When Y4MnGa12 (space group Im-3m) is calculated with DFT-r2SCAN, the mean atomic volume is 18.6 Å³ per atom.
We ran DFT-r2SCAN on NbAl (space group Cm) and found that its mean atomic volume is 16.7 Å³ per atom.
We ran DFT-r2SCAN on Ca$_{3}$Pd$_{9}$GeB$_{2}$ (space group P$\bar{3}$m1, trigonal) and found that its mean atomic volume is 17.0 Å³ per atom.
We ran DFT-r2SCAN on CaMgO$_{2}$ (space group P4/nmm, tetragonal) and found that its mean atomic volume is 12.6 Å³ per atom.
We ran r2SCAN+U on Rb$_{2}$LiPuBr$_{6}$ (space group P2$_{1}$/c, monoclinic) and found that its mean atomic volume is 33.8 Å³ per atom.
When MgZn$_{2}$Ga$_{2}$P$_{4}$ (space group Cm, monoclinic) (no spin) is calculated with r2SCAN+rVV10, the mean atomic volume is 19.6 Å³ per atom.
When Y2Ag2Se3S (space group Cm) (at 2 GPa) is calculated with mBEEF, the mean atomic volume is 24.9 Å³ per atom.
When SrPdP (space group P$\bar{6}$m2, hexagonal) is calculated with HISS, the mean atomic volume is 21.9 Å³ per atom.
We ran r2SCAN+U+rVV10 on Ti2ICl3 (space group #31) and found that its mean atomic volume is 26.7 Å³ per atom.
We ran PET-OMat-S (machine-learned potential) on Y$_{3}$Ru$_{2}$In (space group P4/mmm, tetragonal) and found that its mean atomic volume is 22.2 Å³ per atom.
We ran DFT-PBEsol on Ca$_{2}$SnO$_{4}$ (space group I4/mmm, tetragonal) (at 16 GPa) and found that its mean atomic volume is 12.4 Å³ per atom. When Ca2SnO4 (Pbam) at ambient pressure is measured, the volume is 13.02 Å³/atom (diffraction).
When Cs$_{2}$SrZnCl$_{6}$ (space group Fm$\bar{3}$m, cubic) is calculated with r2SCAN+rVV10, the mean atomic volume is 29.3 Å³ per atom.
We ran DFT-HSE06 on Hf2PtAl3 (space group Cmmm) and found that its mean atomic volume is 17.2 Å³ per atom.
When BaTe3 (space group Pmm2) is calculated with r2SCAN+rVV10, the mean atomic volume is 37.2 Å³ per atom.
We ran r2SCAN+rVV10 on Sc$_{2}$CH$_{2}$ (space group P$\bar{3}$m1, trigonal) (-0.5% biaxial strain in the (0001) plane) and found that its mean atomic volume is 10.6 Å³ per atom.
When Sr2AcPaO6 (space group P21/c) is calculated with DFT-r2SCAN, the mean atomic volume is 17.1 Å³ per atom.
When Tl6TeO12 (space group R-3) is calculated with r2SCANh, the mean atomic volume is 13.4 Å³ per atom. In the lab, Tl6TeO12 (R-3) shows a volume of 13.32 Å³/atom (diffraction).
We ran DFT-r2SCAN on MnFe2Pd (space group P4/nmm) and found that its mean atomic volume is 13.3 Å³ per atom.
We ran DFT-r2SCAN on Ti$_{5}$Sn$_{3}$ (space group P6$_{3}$/mcm, hexagonal) and found that its mean atomic volume is 19.0 Å³ per atom. As measured, it has a volume of 19.13 Å³/atom (diffraction).
We ran HSE06+D3(BJ) on AuBrCl (space group P2$_{1}$/m, monoclinic) and found that its mean atomic volume is 26.2 Å³ per atom.
When PbNiCr$_{2}$O$_{8}$ (space group P$\bar{3}$m1, trigonal) is calculated with r2SCAN+U, the mean atomic volume is 14.3 Å³ per atom.
When K2MgGeS4 (space group I-42m) is calculated with MS-B86bl, the mean atomic volume is 25.9 Å³ per atom.
We ran DFT-PBEsol on ordered Hf$_{0.75}$Ti$_{0.25}$P (space group P3m1, trigonal) and found that its mean atomic volume is 16.9 Å³ per atom.
When 1T-PdTe$_{2}$ is calculated with r2SCAN+SOC, the mean atomic volume is 25.1 Å³ per atom. Experiment gives it a volume of 23.90 Å³/atom (113 K, diffraction).